GGA-PBE gives rocksalt LaTe in Fm3̄m a cell volume per atom of 34.1 A^3/atom. Experimentally, LaTe (Fm-3m) has a volume of 32.91 Å³/atom (diffraction).

r²SCAN predicts that SrCaCu₄As₄ (strontium calcium copper arsenide) in P4mm has a cell volume per atom of 18.1 A^3/atom.

r2SCAN+rVV10 gives 4H-SnS₂ in P6₃mc a cell volume per atom of 23.1 A^3/atom.

r2SCAN+rVV10 gives Cs₂BH₄ in P3m1 a cell volume per atom of 29.5 A^3/atom.

PET-OMAD-S (machine-learned potential) gives ZrSc3N4 in Pm-3m a cell volume per atom of 11.3 A^3/atom.

PBE+D3(BJ) predicts that ZrSnTe₄ (zirconium tin telluride) in P2/m has a cell volume per atom of 30.3 A^3/atom.

PET-OMAD-S (machine-learned potential) predicts that Si2SnGe in P4/mmm has a cell volume per atom of 19.6 A^3/atom.

r2SCAN+rVV10 predicts that Ba₂Ag₂Te₃ (barium silver telluride) in R3̄m has a cell volume per atom of 34.1 A^3/atom.

r2SCAN+rVV10 predicts that Ag₂ZnSiS₄ in Pc has a cell volume per atom of 20.5 A^3/atom.

r2SCAN+D4 predicts that α-ZrNI in Pmmn has a cell volume per atom of 24.6 A^3/atom.

Stillinger-Weber (force field) gives HgZnSSe in P3m1 a cell volume per atom of 23.8 A^3/atom.

GGA-PBE gives the Ta-Os-Ir compound Ta₂Os₃Ir₃ in P6₃/mmc a cell volume per atom of 15.1 A^3/atom.

r²SCAN predicts that Li₂CaTiO₄ (lithium calcium titanium oxide) in I4̄2m has a cell volume per atom of 11.1 A^3/atom.

r²SCAN predicts that Cu₂ZnGa₂S₅ (copper zinc gallium sulfide) in C2 has a cell volume per atom of 18.8 A^3/atom.

GGA-PBE predicts that CeNiAl4 in Cmcm has a cell volume per atom of 17.7 A^3/atom. Experiment gives it a volume of 18.17 Å³/atom (diffraction).

r2SCAN+rVV10 predicts that CaNi2B2 in I4/mmm has a cell volume per atom of 12.2 A^3/atom.

r²SCAN gives AlTiO₃ (aluminum titanium oxide) in R32 a cell volume per atom of 9.5 A^3/atom.

PET-OMat-S (machine-learned potential) gives ordered Ta₀.₅Nb₀.₅P in Cm a cell volume per atom of 16.1 A^3/atom.

rSCAN gives B2PSb in P-4m2 (at 8 GPa) a cell volume per atom of 13.8 A^3/atom.

rev-vdW-DF2 predicts that C in R-3m has a cell volume per atom of 9.0 A^3/atom. Experiment gives C (Fd-3m) a volume of 5.67 Å³/atom (293 K, diffraction).

r²SCAN gives ZnFeInO₄ (zinc iron indium oxide) in R3m a cell volume per atom of 11.8 A^3/atom.

PET-OMAD-S (machine-learned potential) gives L12 Ag₃Au in Pm3̄m a cell volume per atom of 16.6 A^3/atom.

r²SCAN predicts that hexagonal NiS has a cell volume per atom of 13.2 A^3/atom. In the lab, it shows a volume of 13.60 Å³/atom (diffraction).

GFN1-xTB (tight binding) predicts that zincblende GaP in F4̄3m (uniaxial strain ε = +1% along [110]) has a cell volume per atom of 22.6 A^3/atom. In experiments on unstrained GaP (F-43m), the volume is 20.24 Å³/atom (diffraction).